DFT results

| crystal | symmetry | case | theory | remark | result | observed |
|---|---|---|---|---|---|---|
| Bi$_{3}$Se$_{4}$ | R$\bar{3}$m | - | DFT-r2SCAN | - | ρ 7.41 g/cm³; energy relative to the most stable decomposition products 79 meV/atom; E$_{coh}$ 2.75 eV per atom; DOS at E$_{F}$ 0.37 per eV per atom | - |
| Ac$_{2}$O$_{2}$Te | I4/mmm | - | r2SCAN+rVV10 | - | net spin moment 0.00 μB/atom | - |
| Sn$_{2}$(BF$_{4}$)F$_{3}$ | C2/c | - | DFT-r2SCAN | - | highest Γ-point phonon frequency without LO–TO splitting 1085 1/cm; differential Raman cross-section per unit volume of the most intense peak between 120 and 400 cm⁻¹ 41.8 10⁻⁹ per cm and steradian; differential Raman cross-section per unit volume summed over all non-LO lines between 120 and 400 cm⁻¹ 101.0 10⁻⁹ per cm and steradian; integrated intensity of the strongest Raman peak between 120 and 400 cm⁻¹ relative to the whole spectrum 25 % | - |
| Pt | Fm-3m | - | BLYP | - | cell volume per atom 16.7 Å^3/atom | volume 15.08 Å³/atom (diffraction) |
| ZnGa2 | P4/mmm | - | DFT-PBE | - | ΔH$_{f}$ 0.04 eV per atom | - |
| Tl4BaTe3 | I4/mcm | - | r2SCAN+rVV10 | - | ρ 7.99 g/cm³; energy relative to the most stable decomposition products 19 meV/atom; E$_{coh}$ 3.16 eV per atom | - |
| ordered NaAgBr$_{1.5}$Cl$_{0.5}$ | P4/mmm | - | DFT-HSE06 | - | calculated direct band gap 4.06 eV | - |
| rock-salt CaSe | Fm$\bar{3}$m | - | DFT-PBEsol | - | a-axis length 5.862 Å; ρ 3.925 g/cm³; avg. NN distance r$_{NN}$ 2.931 Å; shortest Ca nearest-neighbour distance 2.931 Å; longest center-to-vertex distance in the Ca coordination polyhedron 2.931 Å | a = 5.91 Å (host lattice for dilute Eu2+ doping), density 3.8 g/cm³ (cubic, 298 K) |
| EuBO3 | P21 | - | DFT-r2SCAN | - | ρ 6.31 g/cm³; energy relative to the most stable decomposition products 88 meV/atom; E$_{coh}$ 6.32 eV per atom | - |
| Heusler LuPd$_{2}$In | Fm$\bar{3}$m | - | DFT-PBE | - | cell volume per atom 19.0 Å^3/atom | - |
| ordered K$_{0.5}$Na$_{0.5}$VO$_{3}$ | C2/c | - | DFT-PBE | - | calculated direct band gap 3.25 eV | - |
| Sr2NiUO6 | C2/m | - | r2SCAN+U | - | ρ 6.92 g/cm³; energy relative to the most stable decomposition products 25 meV/atom | - |
| Li3SbO4 | C2/m | - | DFT-r2SCAN | - | cell volume per atom 9.3 Å^3/atom | Li3SbO4 (P2/c): volume 9.49 Å³/atom (293 K, diffraction) |
| yavapaiite-type BaGe(PO4)2 | C2/m | - | DFT (LDA) | - | net spin moment 0.00 μB/atom | - |
| rhombohedral SrUO$_{4}$ | - | - | r2SCAN+rVV10 | - | net spin moment 0.00 μB/atom | - |
| LiUF$_{6}$ | R$\bar{3}$ | - | r2SCAN+U | - | ρ 5.28 g/cm³; energy relative to the most stable decomposition products -66 meV/atom | - |
| AgAlAsCl$_{7}$ | P6$_{3}$mc | - | PET-MAD, harmonic (on a structure that the potential relaxed and DFT didn't) | - | MLIP-predicted lowest ω$_{opt}$(Γ) (< 0 if imaginary) -39 1/cm; highest Γ-point phonon frequency without LO-TO splitting (machine-learning potential) 558 1/cm; minimum phonon frequency over cell-doubling q-points with a machine-learned interatomic potential (negative values denote imaginary frequencies) -39 1/cm; MLIP minimum phonon frequency ω$_{min}$ (negative if imaginary, otherwise 0) -39 1/cm; highest phonon wavenumber calculated with a machine-learning force field 558 1/cm | - |
| SrAl$_{2}$O$_{4}$ | P2$_{1}$ | - | PBE0 | - | calculated direct band gap 6.76 eV; ρ 3.55 g/cm³; energy relative to the most stable decomposition products -10 meV/atom | band gap 6.5 eV |
| HfAuAl | F$\bar{4}$3m | - | HSE06, on r2SCAN's cells | - | volume deformation potential a$_{V}$ of the HSE06 gap -1.56 eV; pressure derivative of the HSE06 energy gap 11.5 meV per GPa | - |
| CuBS2 | Pna21 | - | HSEsol | - | net spin moment 0.00 μB/atom | - |
| Pb$_{7}$O(BO$_{3}$)(CO$_{3}$)$_{3}$(OH)$_{3}$ | P6$_{3}$mc | - | DFT-HSE06 | - | calculated energy band gap 4.43 eV | - |
| AuGa$_{2}$ | Fm$\bar{3}$m | uniaxial strain ∥ [001]: +2.4%, transverse dimensions constant | DFT-PBEsol | without LO-TO splitting | highest phonon wavenumber at q = 0 (without LO–TO splitting) 144 1/cm | - |
| tetragonal PdO | - | - | DFT-r2SCAN | - | lowest optical phonon frequency at Γ (imaginary shown as negative) 156.8 1/cm | - |
| Nb2VCN2 | I4/mmm | (001) surface, 20.0 Å film | DFT-PBEsol | - | DOS within ~0.2 eV of E$_{F}$ 0.547 states/eV per atom | - |